Computed values

According to r2SCAN+rVV10, potassium tin tribromide in Pna2_1, #33 has a formation energy from the elements of -1.29 eV per atom. At the PBEsol level, δ-Al3Ni2 (at p = 2 GPa) shows a ρ0λ along c of 18.62 10⁻¹⁶ Ω m². At the PBEsol level, hcp Y in P63/mmc (+0.5% biaxial strain in the (0001) plane) shows an a-axis lattice constant of 3.616 Å, a c-axis lattice parameter of 5.581 Å, a D_calc of 4.673 g/cm3, a mean nearest-neighbour distance of 3.485 Å, a smallest first-neighbour distance of yttrium of 3.485 Å and a largest Y–ligand distance in the first coordination shell of 3.616 Å. Experimentally, unstrained Y (P63/mmc) has a = 3.647, c = 5.731 Å and a density of 4.457 g/cm³. According to r2SCAN, CsKZrF6 in F-43m has a V/N of 22.0 Å3/atom. At the r2SCAN level, W3Ni in Pm-3m, #221 shows a K0 of 289 GPa. At the r2SCAN level, AgCrTiS4 in Imma, #74 shows a maximum magnetic moment on an individual atom of 2.77 μB, a magnetization of 0.00 T and a min(E_non-FM) − EFM of -7 meV per magnetic atom. According to PET-OMat-S (machine-learned potential), NbZrTi2N4 in P4/mmm has a formation energy from the elements of -1.54 eV per atom. At the HSE06@PBE level, a neutral Zn self-interstitial (Zn_i) in zincblende zinc sulphide in F-43m, #216 (cell size N_atoms = 32) shows a calculated largest energy gap near the Fermi level of 2.294 eV and a calculated gap between the highest occupied and lowest unoccupied levels of 1.080 eV. In the lab, undoped ZnS (cubic, F-43m) shows a band gap of 3.68 eV (298 K).